DFT results

Task: estimate the r²SCAN+D3(BJ) result for a two-dimensional (2D) nanosheet of WSSe in Cm (1 layer thick).
Answer: cleavage energy Ecl 0.45 J/m^2

Q: What does PBE+D3(BJ) give for black arsenic (external pressure of 1 GPa)?
A: The lowest zone-center optical phonon frequency (negative if imaginary) is -32.65 1/cm.

When unstrained ZnO (P63mc) is measured, the volume is 11.90 Å³/atom (293 K, diffraction).
Q: What does Tersoff (force field) give for wurtzite ZnO in P63mc (+0.75% uniaxial strain along [0001])?
A: The average volume per atom is 11.8 A^3/atom.

Q: What does r2SCAN meta-GGA give for RhYGeH in P-6m2?
A: The average volume per atom is 15.0 A^3/atom.

Task: estimate the HSE06 hybrid DFT result for LaNaSe2 in R-3m.
Answer: calculated direct band gap 3.41 eV

Task: estimate the PET-OMAD-S (machine-learned potential) result for AlIn2PSb2 in I-4m2.
Answer: elastic modulus C44 32.34 GPa, polycrystalline Poisson's ratio ν (Hill average) 0.290, Vickers hardness predicted by an empirical model 3.723 GPa, vL (polycrystal) 4.090 km/s, transverse wave speed cT in a polycrystalline solid 2.223 km/s and Debye temperature (elastic) 239.1 K

In the lab, Al2PtLi (Fm-3m) shows a volume of 13.44 Å³/atom (diffraction).
Q: What does r2SCAN meta-GGA give for Al2PtLi in Fm-3m?
A: The average volume per atom is 13.9 A^3/atom.

Q: What does r2SCAN meta-GGA give for Ba2CdO2S in P63mc?
A: The magnetic moment per atom is 0.00 μB/atom.

Q: What does r²SCAN linear response, mean field give for CoNa2S2 in P-4m2?
A: The mean-field T_N from linear-response exchange constants is 310 K.

Task: estimate the r2SCAN meta-GGA result for Y2SnSbTe2 in P-4m2.
Answer: magnetic moment per atom 0.00 μB/atom

Q: What does DFT (PBE) give for diamond-cubic germanium (external pressure of 2 GPa)?
A: The calculated band gap is 0.22 eV.

Task: estimate the r2SCAN meta-GGA result for SrGa3Sn in I4mm.
Answer: average volume per atom 23.8 A^3/atom

In the lab, GeO2 (P42/mnm) shows an electronic permittivity of 4.4 (along c).
Q: What does r2SCAN meta-GGA give for cristobalite-type germania in P41212?
A: The electronic contribution to the dielectric constant is 2.78, the min. optical phonon freq. is 72 1/cm, the maximum phonon frequency ω_max at Γ (with NAC) is 964 1/cm and the Reststrahlen band width (Re ε < 0) within 770–1250 cm⁻¹ is 79 1/cm.

Experimentally, Pt (Fm-3m) has a = 3.924 Å (cubic) and a density of 21.45 g/cm³ (native platinum).
Task: estimate the DFT (PBEsol) result for Pt in Fm-3m.
Answer: cell parameter a 3.917 Å, mass density 21.57 g/cc, average nearest-neighbor distance 2.769 Å, min. Pt–1NN distance 2.769 Å and maximum distance from Pt to its first-shell neighbors 2.769 Å

Task: estimate the r2SCAN meta-GGA result for Zn2Hg2S3Se in P3m1.
Answer: shear modulus (VRH average) 21.38 GPa, Young's modulus E in the Hill approximation 57.47 GPa, elastic modulus C11 83.95 GPa, elastic modulus C12 45.58 GPa and elastic modulus C13 43.85 GPa

Measurements on HfTe5 (Cmcm) find a volume of 32.95 Å³/atom (diffraction).
Task: estimate the r²SCAN+rVV10 result for hafnium pentatelluride (HfTe5) in Cmcm.
Answer: average volume per atom 33.6 A^3/atom

Task: estimate the LDA+SOC result for B3 aluminum phosphide.
Answer: electron band mass 0.31 m_e

Task: estimate the r2SCAN meta-GGA result for NiLi6Si2 in P3m1.
Answer: mass density 2.21 g/cc, formation energy ΔEcp relative to the most competing phases 74 meV per atom, cohesive energy (E_coh) 2.84 eV atom⁻¹ and electronic density of states at the Fermi level N(EF) 0.31 per eV per atom

Task: estimate the PET-OMat-S (machine-learned potential) result for layered LiRhO2 in R-3m (+0.8% uniaxial strain along [11-20]).
Answer: strain energy Es 0.317 meV per atom and uniaxial stress (tension positive) 1.346 GPa

Q: What does r²SCAN+rVV10 give for PdCl2 in R-3m?
A: The maximum atomic magnetic moment μ_max is 1.23 Bohr magnetons, the volume magnetization μ0M is 0.00 T and the magnetic energy difference ΔE = E_other − EFM (lowest-energy other order) is -12 meV per magnetic atom.

Q: What does r2SCAN meta-GGA give for GaCoNi2 in I4/mmm?
A: The magnetic moment per atom is 0.56 μB/atom.

Q: What does r2SCAN meta-GGA give for CoKH3 in Pm-3m?
A: The formation energy per atom is -0.01 eV atom⁻¹.

Q: What does revPBE give for WTaTi2N2 in P4mm?
A: The D(E) averaged from about 0.2 eV below to about 0.2 eV above EF is 0.864 states/eV per atom.

Q: What does an independent-particle absorption spectrum (r²SCAN+rVV10, shifted to HSE06's gap) give for Cs2SBr4 in P4/mmm?
A: The birefringence at 589 nm is 0.599, the refractive index n (λ = 589 nm) is 2.05 and the calculated offset of the absorption edge above Eg is 0.93 eV.

Task: estimate the r²SCAN with spin-orbit coupling result for PtIr2Mg in Imm2.
Answer: average band spin splitting at the Fermi energy calculated with r2SCAN 105 meV

As measured, DyBO3 (χ-DyBO3 (triclinic), P-1) has a density of 7.113 g/cm³ (polymorph made under high pressure).
Q: What does r2SCAN meta-GGA give for dysprosium borate (DyBO3) in P212121?
A: The mass density is 6.30 g/cc and the formation energy ΔEcp relative to the most competing phases is 41 meV per atom.

Task: estimate the DFT (PBEsol) result for Ta2Ru3Ti in P-3m1 (remark: without LO-TO splitting).
Answer: ω_max(Γ) 218 1/cm

Task: estimate the r2SCAN meta-GGA result for BeReB2 in P-6m2.
Answer: mass density 10.02 g/cc, formation energy ΔEcp relative to the most competing phases 169 meV per atom, cohesive energy (E_coh) 6.13 eV atom⁻¹ and electronic density of states at the Fermi level N(EF) 0.28 per eV per atom

Task: estimate the r2SCAN meta-GGA result for RhZrSb in F-43m.
Answer: formation energy per atom -1.14 eV atom⁻¹

In the lab, PbS (halite, Fm-3m) shows an electron mass of 0.16 m_e (density-of-states).
Task: estimate the vdW-DF-cx result for lead(II) sulfide (PbS) in P63/mmc.
Answer: electron band mass 0.28 m_e

Task: estimate the PET-OMat-S (machine-learned potential) result for Ta3NbV2N6 in P-6.
Answer: formation energy per atom -1.05 eV atom⁻¹

Q: What does r2SCAN meta-GGA give for InCo2TeSe2 in I-4m2?
A: The mass density is 5.64 g/cc, the cohesive energy (E_coh) is 3.46 eV atom⁻¹ and the electronic density of states at the Fermi level N(EF) is 0.185 per eV per atom.